Calculated properties

AgPSTe (space group Cc, #9) / AM05 / E$_f$: 0.0 eV atom⁻¹
Na$_4$GeO$_4$ (sodium orthogermanate) (space group P1, #1), spin-paired calculation / r2SCAN meta-GGA / mean atomic volume: 14 A^3/atom
ClNbO$_4$ (space group P2$_1$, #4) / r2SCAN, of the electrons alone, at long wavelengths / refractive index anisotropy (Δn): 0.347 / optical index n: 2.148
ordered Hf$_{0.25}$Ti$_{0.75}$B$_2$ (space group P6/mmm, #191) / PET-OMAD-S (machine-learned potential) / mean atomic volume: 9 A^3/atom
BIrPt$_7$Rh (space group R3m, #160) / r2SCAN meta-GGA / mass density: 19.54 g cm⁻³ / energy of cohesion: 5.93 eV atom⁻¹ / N(E$_F$): 1.50 per eV per atom
Ag$_3$Na$_5$O$_4$ (space group I4/mmm, #139), neutral vacancy on the Na sublattice (10-fold site), 24-atom simulation cell, with respect to the elemental phases / PBE+D3 (remark: doubtful: it includes the strain energy of another functional's geometry) / defect formation enthalpy ΔH$_f$: 2.3 eV
ordered Cd$_{0.5}$Zn$_{0.5}$S (space group P$\bar{4}$m2, #115) / PBEsol on HSE06 bands with spin–orbit coupling (remark: doubtful) / directionally averaged electron mobility at 300 K: 404.6 cm2/V·s / in-plane (basal) electron mobility at 300 K: 406.7 cm2/V·s / electron mobility along the c axis at 300 K: 400.5 cm2/V·s / mean μ$_e$ in the strained plane at 300 K: 406.7 cm2/V·s / electron mobility perpendicular to the strained plane at 300 K: 400.5 cm2/V·s / isotropically averaged hole mobility (T = 300 K): 44.72 cm2/V·s
FeB (iron monoboride) (space group Cmcm, #63) / PET-OMat-S (machine-learned potential) / mean atomic volume: 8 A^3/atom [experiment: FeB (Pnma): volume = 8.23 Å³/atom (300 K, diffraction)]
HfO$_4$Sn (0 1 0) (space group Cmmm, #65), 13.8 Å thick layer / MACE-MPA-0 (machine-learned potential) / surface energy γ: 1.0 J/m^2
Al$_2$Na$_2$O$_7$Sb$_2$ (space group P$\bar{3}$, #147) / r2SCAN meta-GGA / total magnetic moment per atom: 0.0 Bohr magnetons per atom
α-platinic oxide (space group P$\bar{3}$m1, #164), two-dimensional crystal, 2-layer / rev-vdW-DF2 / cleavage energy: 0.4 J/m^2
CuPdRbSe$_5$ (space group P2$_1$/m, #11) / strained cells' levels (r2SCAN, without spin-orbit coupling) / electron deformation potential: 1.0 eV
CaCd$_2$Mg (space group Fm$\bar{3}$m, #225) / DFT (PBEsol) / line resistivity at 8 nm linewidth and 300 K (square cross-section): 24.7 μΩ·cm
K$_6$O$_7$Ti$_2$ (space group P2$_1$/c, #14) / r2SCAN+rVV10 / calculated energy band gap: 4.1 eV
zinc-blende GaP (space group F-43m) / GW (G₀W₀@LDA) / calculated lowest direct band-gap energy E$_{dir}$: 2.642 eV [experiment: smallest direct gap = 2.8 eV]
L12 InMg$_3$ / r2SCAN meta-GGA / E$_f$: -0.1 eV atom⁻¹